| Crystal | Symmetry | System | Method | Remark | Result | experiment |
|---|---|---|---|---|---|---|
| MnCr3B2 | Fdd2, no. 43 | - | r²SCAN | - | formation energy per atom -0.2 eV per atom | - |
| Zn5Ni3 | P4/mmm, no. 123 | - | r²SCAN | - | r2SCAN square-wire resistivity ρ (w = 8 nm, T = 300 K) 13.8 μΩ·cm | - |
| osmium monoboride | P6_3/mmc, no. 194 | - | r²SCAN | - | modulus of rigidity 159 GPa; E-modulus 416 GPa | - |
| CaC2 | I4/mmm | - | GGA-PBEsol | - | lowest optical-branch frequency at the BZ center (negative for an imaginary mode) 233.7 1/cm | - |
| CaTaFe4 | F-43m | Hf substituting for Ta, 1 in 4 | GGA-PBEsol | - | cell parameter a 6.902 Å; mean distance between the dopant and its 16 nearest neighbours 2.912 Å; relative change in volume per atom 0.690 % | - |
| ZnTe:P ([P] = 10^19 cm⁻³, growth temperature 1000 °C, anion share 0.3) | - | - | VASP (PBEsol with hybrid band edges) | - | log10 of the hole concentration in cm⁻³ 18.99; acceptor ionization energy 0.0447 eV; supersaturation Δμ -0.160 eV | - |
| Pb3Sr5TeBr14 | Imm2, no. 44 | - | HSE06 with spin-orbit coupling | - | energy gap E_g from the HSE06 hybrid functional with spin–orbit interaction 2.13 eV; HSE06 spin-splitting energy ΔE at the VBM 248 meV; HSE06 valence-band-edge Rashba constant 1.45 eV Å; HSE06 VB-edge uniaxial spin fraction 100 %; overall uniaxial spin fraction at the valence band maximum in HSE06 100 %; CB-edge spin splitting Δ_c from HSE06 64 meV | - |
| double perovskite barium zinc tungstate | - | at 8 GPa | PET-OMat-S (machine-learned potential) | - | cell volume per atom 13 A^3/atom | Ba2ZnWO6 (Fm-3m) at ambient pressure: volume 13.37 Å³/atom (diffraction) |
| ZrTaS4 | P2/m | - | r2SCAN+rVV10 | - | sliding barrier ΔE_slide 2.63 meV/Å²; energy barrier for interlayer sliding at the more resistant gap if two exist 2.63 meV/Å² | - |
| Mn4NaHO4 | I-4, no. 82 | - | r²SCAN | - | largest atom-resolved magnetic moment 3.63 μB; volume magnetization μ_0M 0.00 T; FM stabilisation energy against the most favourable competing order -282 meV per magnetic atom | - |
| Cu3Au-type Au3Li | - | - | GGA-PBEsol | - | ω_log 8.6 meV; λ⟨ω²⟩ 49 meV² | - |
| Sn4O9P2 | P2_1, no. 4 | - | HSE | - | computed direct band gap 3.65 eV | - |
| L12 Ir3Zr | - | - | WC | - | density of states within about 0.2 eV of the Fermi energy 0.687 states/eV per atom; average electron speed at the Fermi level 5.215 10⁵ m/s | - |
| LaNiSb | P63/mmc | - | r2SCAN+rVV10 | - | net magnetization 0.0 μB per atom | - |
| Mn7Sb2S10 | C2, no. 5 | - | r2SCAN+rVV10 | - | cell volume per atom 22 A^3/atom | - |
| Pb2DyNa | Fm-3m, no. 225 | - | r²SCAN | - | formation energy per atom -0.4 eV per atom | - |
| Lu2NaNF4 | C2/c, no. 15 | - | r²SCAN | - | formation energy per atom -3.3 eV per atom | - |
| molybdenum sulfoselenide | P-3m1, no. 164 | temperature: 300, bands: hse06, carriers: holes, doping: 19 | AMSET (r2SCAN's bands fitted to HSE06's, with spin-orbit coupling) | - | hole POP scattering rate at 300 K (undoped crystal) 1.7 per ps; S (AMSET, p = 10¹⁹ cm⁻³, T = 300 K) 324 μV K⁻¹ | - |
| LuBi2O4Cl | P4/mmm | - | r²SCAN | - | formation energy per atom -2.2 eV per atom | - |
| BiSbSeTe2 | R3m, no. 160 | 2D sheet, 3 layers | PBE+D3(BJ) | - | energy of cleavage 0.4 J m-2 | - |
| NaBaB2H8 | R-3m, no. 166 | - | r²SCAN | - | unscreened plasma frequency ω_p from the r²SCAN functional 2.87 eV; r2SCAN square-wire resistivity ρ (w = 8 nm, T = 300 K) 107.6 μΩ·cm; Ziman resistivity ρ_e-ph at T = 77 K (r²SCAN) 22.51 μΩ·cm; phonon-limited (1/ρ)(dρ/dT) at T = 300 K from r2SCAN 0.38 % per K; Drude momentum relaxation time at T = 300 K calculated with r²SCAN 4.9 fs; ratio of the largest to the smallest principal resistivity calculated with r2SCAN 5.06 | - |
| AlTl2KF6 | Fm-3m, no. 225 | - | r²SCAN | - | net magnetization 0.0 μB per atom | - |
| PtZn | P-6m2, no. 187 | on the lattice of LiPt | r²SCAN | - | ab-plane ρ × λ 7.001 10⁻¹⁶ Ω m²; ρ_0λ along c 6.649 10⁻¹⁶ Ω m² | - |
| OsLaRa2O6 | Fm-3m, no. 225 | - | r²SCAN | - | formation energy per atom -2.6 eV per atom | - |
| zinc-blende GaSb | F-43m | at 1 GPa | PET-OMAD-S (machine-learned potential) | - | speed of sound (longitudinal, polycrystalline) 3.924 km/s; transverse sound velocity v_t of the polycrystalline aggregate 2.144 km/s; Debye temperature (elastic) 234.6 K | GaSb (F-43m) at ambient pressure: longitudinal speed of sound 4.26 km/s (298 K), transverse speed of sound 2.52 km/s, Debye temperature 265 K |
| Sn2CsI4Br | I4/mcm, no. 140 | - | r2SCAN+rVV10 | - | m_h* along the heaviest direction 3.75 m0; splitting between the top two valence bands at the VBM 0.17 eV; smallest vertical gap to the next band up among states near the conduction band edge 0.30 eV; closest approach in energy of the top valence band to the next lower band around the VBM 0.00 eV | - |
| CsSiPTe | C2, no. 5 | - | r2SCAN+rVV10 | - | K_0 16 GPa | - |
| Mo3Ti2 | R-3m, no. 166 | - | GGA-PBEsol | - | D_calc 8.308 g cm⁻³; nearest-neighbor distance averaged over all atoms 2.659 Å; cell parameter a 4.396 Å; c-axis lattice parameter 13.74 Å; ⟨d_NN⟩ (Ti site, 14-fold coordination) 2.890 Å | - |
| KSbO2 | C2/c, no. 15 | gap: HSE06, wavelength: 589, thickness: 500 | r2SCAN with independent particles and HSE06's gap | - | ion-clamped dielectric constant within the independent-particle approximation (IPA) 3.81 | - |
| NaKS | P4/nmm, no. 129 | - | r²SCAN | - | K_0 26 GPa | - |
| Heusler InAg2Li | Fm-3m, no. 225 | - | PET-OMat-S (machine-learned potential) | - | formation energy per atom -0.2 eV per atom | - |
| HfWSi | I4mm, no. 107 | - | MACE-MPA-0 (machine-learned potential) | without LO-TO splitting | highest phonon wavenumber at q = 0 (without LO–TO splitting) 247 1/cm | - |